BaCa3Rh6Cu2 in R3m by HSE12s → V/N 17.9 Å³ per atom
Ba3ScBi3 in Cmce by HSEsol → V/N 41.4 Å³ per atom
VNi7Ge2 in I4/mmm by optB88-vdW → V/N 12.7 Å³ per atom
PuRh3 in Pm-3m, (111)-plane biaxial strain: +3.6% by PET-OMat-S (machine-learned potential) → V/N 17.1 Å³ per atom; vs expt.: unstrained PuRh3 (Pm-3m): volume = 16.11 Å³/atom (diffraction)
NaNbO2 in R3m by PET-OMat-S (machine-learned potential) → V/N 11.4 Å³ per atom; vs expt.: NaNbO2 (P63/mmc): volume = 11.01 Å³/atom (diffraction)
In3Ga3Bi in R-3 by r2SCAN → V/N 24.2 Å³ per atom
tetradymite (Bi2Te2S) by vdW-DF3-opt2 → V/N 31.6 Å³ per atom; vs expt.: volume = 32.29 Å³/atom (diffraction)
BaPbTi2O6 in Amm2, at 10 GPa by r2SCAN → V/N 11.9 Å³ per atom
CuV2O6 in P-1 by r²SCANh → V/N 12.3 Å³ per atom
211 MAX phase vanadium aluminium carbide by r²SCAN+rVV10 → V/N 11.8 Å³ per atom
In2B6N5P3 in P3m1 by GFN1-xTB (tight binding) → V/N 10.7 Å³ per atom
Rb4KH5 in R-3m by r²SCAN-L → V/N 25.4 Å³ per atom
Ra2YbSbO6 in Fm-3m by r2SCAN → V/N 15.2 Å³ per atom
Cs2CaBr4 in I4/mmm by r²SCAN+rVV10 → V/N 40.3 Å³ per atom
Ba2OsN2 in I4/mmm by MACE-MPA-0 (machine-learned potential) → V/N 23.9 Å³ per atom
InGa4P2As3 in R3m, at 3 GPa by r2SCAN → V/N 22.0 Å³ per atom